AsPO$_4$ in P2$_1$
functional: DD-r2SCANH with spin-orbit coupling
DD-r²SCANH E$_g$(min. direct) − E$_g$(fundamental): 0.21 eV

NbSe2 in P63/mmc, sheet, 1 layer
functional: PBE+D3(BJ)
energy of cleavage: 0.56 J/m²

TiVC in R3m
functional: MACE-MPA-0 (machine-learned potential)
bulk modulus: 173 GPa

BiAgNa$_2$ in Cmcm
functional: r2SCAN+rVV10
min. optical phonon freq. (Γ point): 42 cm-1
highest Γ-point phonon frequency including LO–TO splitting: 191 cm-1
average frequency ω$_{avg}$ of the polar lattice vibrations: 106 cm-1

fluorite-type SrCl2 in Fm-3m, +1% biaxial strain in the (001) plane
functional: PET-OMat-S (machine-learned potential)
lowest zone-center optical phonon frequency (negative if imaginary): 121.7 cm-1
Tr(κ$_L$)/3 at room temperature: 1.597 W/(m K)
basal-plane (⊥ c) lattice thermal conductivity at room temperature: 1.583 W/(m K)
c-axis κ$_{lat}$ at room temperature: 1.624 W/(m K)
orientation-averaged phonon thermal conductivity at room temperature for isotopically pure material: 1.603 W/(m K)
lab value: unstrained SrCl2 (Fm-3m): thermal conductivity = 2.2074 W/(m K) (ceramic, 299.01 K, hot pressed with 3 vol% TiO2, corrected for TiO2 and radiation, radial heat flow), thermal conductivity = 2.2074 W/(m K) (ceramic, 299.01 K, 99% dense, hot pressed with 3 vol% TiO2, corrected for radiation and TiO2, radial heat flow), thermal conductivity = 2.11 W/(m K) (ceramic, 300 K, hot-pressed, impure, corrected for 3 vol% TiO2 opacifier)

B1 CaSe
functional: DFT (PBEsol)
ρ: 3.924 g/cm³
mean NN distance: 2.931 Å
unit cell dimension a: 5.863 Å
Ca-site bond length averaged over the 6 nearest neighbours: 2.931 Å
lab value: density = 3.8 g/cm³, a = 5.91 Å (host lattice for dilute Eu2+ doping)

A15 AuTa$_3$ in Pm$\bar{3}$n
functional: PET-MAD-S 1.6 (machine-learned potential)
average volume per atom: 17.7 Å³/atom
lab value: volume = 17.78 Å³/atom (diffraction)

AlZn$_4$Sr in Cmmm
functional: DFT (PBEsol)
formation energy: -0.23 eV per atom

Be$_3$SrP$_3$ in Pm$\bar{3}$n
functional: DFT (PBEsol)
ρ: 3.06 g/cm³
total DOS at the Fermi energy: 0.14 per eV per atom

GaInN$_2$ in P3m1
functional: GW (G₀W₀@PBE)
computed electronic band gap: 0.95 eV
lab value: In0.5Ga0.5N (alloy, wurtzite, P63mc): band gap = 1.75 eV (film, 295 K, optical absorption)

chalcopyrite AgTlTe$_2$
functional: r2SCAN+rVV10
ρ: 6.82 g/cm³
energy above the lowest-energy combination of other phases: 66 meV per atom
cohesive energy per atom: 2.75 eV per atom

AlPtCaNa in R3m
functional: r2SCAN meta-GGA
average volume per atom: 27.8 Å³/atom